First-principles data

KFePO4 [P21/c] was studied in HSE06, where its theoretical E<sub>g</sub> equals 3.8 eV. Within r2SCAN, Fe2 Li1 Nb1 P2 [P2<sub>1</sub>/m, #11] is found to have a theoretical E<sub>g</sub> of 0.0 eV. Within HSE06, Se5 Sr2 Tl2 [Ima2, #46] is found to have a theoretical E<sub>g</sub> of 0.0 eV. TaO<sub>2</sub> (tantalum dioxide) [I4<sub>1</sub>/a, #88] ([110], [001] shear strain component = +4.5%) was studied in HSE06, where its theoretical E<sub>g</sub> equals 1.3 eV. Experiment gives TaO2 (P42/mnm) a band gap of 0.3 eV (film, spectroscopic ellipsometry). Within r2SCAN, Sc3C [R-3m] is found to have a theoretical E<sub>g</sub> of 0.0 eV. Within r2SCAN+rVV10, CaNpO<sub>4</sub> (calcium neptunate) [C2/m, #12] is found to have a theoretical E<sub>g</sub> of 0.6 eV. Within DD-RSH-CAM with spin-orbit coupling, monoclinic Cu<sub>2</sub>SiS<sub>3</sub> is found to have a theoretical E<sub>g</sub> of 3.0 eV. In the lab, Cu2SiS3 (Cc) shows a band gap of 2.56 eV (powder). Bi1 P2 Sb1 Te6 [Cm, #8] ((100) in-plane biaxial strain of -3%) was studied in HSE06+D3(BJ), where its theoretical E<sub>g</sub> equals 0.3 eV. Cl1 Mo1 O3 [P1, #1] was studied in r2SCAN+rVV10, where its theoretical E<sub>g</sub> equals 1.0 eV. In20 La11 Lu1 O48 [F222, #22] was studied in HSE06, where its theoretical E<sub>g</sub> equals 3.6 eV. C13H8O3S [C2/c] was studied in HSE06, where its theoretical E<sub>g</sub> equals 3.6 eV. Within r2SCAN, YbCu4In [F-43m] is found to have a theoretical E<sub>g</sub> of 0.0 eV. As measured, it has a band gap of 0 eV (C15b (AuBe5 type), a metal, no gap).